* tetragonal Cd<sub>2</sub>Zn<sub>3</sub>O<sub>5</sub> [I-4m2]: PET-OMat-S (machine-learned potential) volume 14 Å³/atom
* hexagonal Y<sub>4</sub>SnN<sub>2</sub>S [P-6m2]: PET-MAD-S 1.6 (machine-learned potential) volume 19 Å³/atom
* triclinic Rb<sub>2</sub>InBiBr<sub>5</sub>Cl [P1]: HSE volume 40 Å³/atom
* monoclinic NaSnAsSe<sub>3</sub> [P2<sub>1</sub>/m]: r²SCAN+rVV10 volume 25 Å³/atom
* triclinic Rb<sub>2</sub>Np<sub>3</sub>O<sub>8</sub>(TeO<sub>3</sub>)<sub>2</sub> [P-1]: r²SCAN+U volume 18 Å³/atom
* TlFe2S3 [P21/m]: r²SCAN volume 23 Å³/atom [measured: TlFe2S3 (Cmcm): volume = 22.03 Å³/atom (diffraction)]
* monoclinic Hf<sub>12</sub>Nb<sub>37</sub>Ge<sub>23</sub> [Pm]: r²SCAN volume 18 Å³/atom
* orthorhombic ScSeCl [Pmmn]: r²SCAN+D3(BJ) volume 25 Å³/atom
* Ni<sub>1.25</sub>Mg<sub>0.75</sub>V<sub>2</sub>O<sub>7</sub> [P2<sub>1</sub>/c], disordered solid solution: r²SCAN+U volume 11 Å³/atom
* cubic BaSrNiVO<sub>6</sub> [F-43m]: TM volume 12 Å³/atom
* monoclinic Ca<sub>14</sub>Ti<sub>13</sub>H<sub>2</sub>O<sub>39</sub> [Pm]: r²SCAN volume 12 Å³/atom
* Rb2KNpF8 [I-4m2]: r²SCAN volume 18 Å³/atom
* tetragonal Ag<sub>14</sub>InBi [P4/mmm]: r²SCAN volume 18 Å³/atom
* ZnPbSn2Te4 [P2/m]: PET-OMAD-S (machine-learned potential) volume 29 Å³/atom
* MgZn2HgS4 [I-4]: r²SCAN volume 22 Å³/atom
* ABW-type RbAlSiO<sub>4</sub>: r²SCAN volume 15 Å³/atom